Simulation summary

When OsAl3 [No. 136] is calculated with DFT-HSE06, the calculated Eg^dir is 1.43 eV.

When Sr2CaSnN [No. 123] is calculated with r2SCAN+rVV10, the shortest Ca–N bond length is 2.40 Å, the shortest Sr–N bond length is 2.63 Å and the shortest Sr–Sn bond length is 3.56 Å.

Experiment gives InN (P63mc) a volume of 15.39 Å³/atom (diffraction). When InN [No. 62] is calculated with DFT-r2SCAN, the volume is 16.7 A^3/atom.

As measured, Fe on Al2O3 has a work of adhesion of 0.81 J/m² (polycrystal, sintered at 1000 C in H2). We ran r2SCAN+rVV10 on Fe (110) on an Al2O3 (01−12) (corundum structure) substrate (remark: this method failed a lab check: a work of adhesion's change between two substrates) and found that its separation work is 1.65 J/m^2, its min(W_sep, 2γ_metal) is 1.65 J/m^2 and its wetting angle θ is 115 degrees.

We ran r2SCAN + SOC on holes in CaZnSi3O8 [No. 2] (remark: The holes are so heavy that they may hop rather than move in bands, which the calculation assumes) and found that its Seebeck coefficient (1e+18 cm⁻³ doping, 600 K) is 774 μV/K, its Seebeck coefficient (1e+19 cm⁻³ doping, 600 K) is 576 μV/K, its Seebeck coefficient (1e+20 cm⁻³ doping, 600 K) is 377 μV/K and its Seebeck coefficient (1e+21 cm⁻³ doping, 600 K) is 177 μV/K.

We ran r2SCAN+rVV10 on BiSn3S6 [No. 11] and found that its ΔEf is -0.44 eV/atom.

When Cu2Au4Ge [No. 65] is calculated with DFT-r2SCAN, the calculated VBM–CBM gap is 0.00 eV.

When germanium replacing aluminum (4-fold site) in Al4TiO8 [No. 12] (substitution level 1/12) is calculated with DFT-HSE06 (remark: doubtful: a hybrid seldom loses a moment, so this one has probably kept a false state from its start), the calculated largest gap near EF is 3.986 eV, the calculated E_LUMO − E_HOMO is 0.000 eV, the net spin magnetic moment per cell is 0.000 μ_B and the maximum atom-resolved spin moment is 0.000 μ_B.

We ran r2SCAN+rVV10 on NaBaIF2 [No. 99] and found that its Vzz(F) is 0.47 ×10²¹ V/m² and its ηQ(F) is 0.10.

We ran PBEsol+D3(BJ) on Bi2SbAs5Te6 [No. 6] (remark: doubtful: it includes the strain energy of another functional's geometry) and found that its ΔEf is 0.04 eV/atom.

We ran r2SCAN+rVV10 on Im-3m V(100) on Pnma PtSi(100), fit 3 and found that its ideal work of separation (W_sep) is 4.42 J/m^2, its minimum interfacial distance is 2.35 Å and its work function difference (film minus the substrate) is -1.13 eV.

When FeAl2F9 [No. 164] is calculated with r2SCAN+U, the net magnetic moment μ is 0.00 μB per atom.

When CrV3Se6 [P-1] (at 300 K) is calculated with DFT-r2SCAN, the median mean free path of heat-carrying phonons is 15 nm, the median phonon group velocity (heat-carrying modes) is 2.3 km s⁻¹ and the median relaxation time of heat-carrying phonons is 6.3 ps.

When Mn4PAs3 [No. 6] (uniaxial strain ε = +2.4% along [001]) is calculated with DFT-PBEsol, the volume is 13.1 A^3/atom.

When C4H3N3O4Zn [Pca21] is calculated with r2SCAN+rVV10, the Vzz(Zn) is -3.50 ×10²¹ V/m², the ηQ(Zn) is 0.48, the Zn quadrupolar coupling constant CQ (absolute value) is 10.3 MHz and the highest Zn NQR frequency is 2.97 MHz.

When LaNiCuGa2 [P4/nmm] is calculated with DFT-r2SCAN, the density of states at the Fermi level is 0.76 per eV per atom.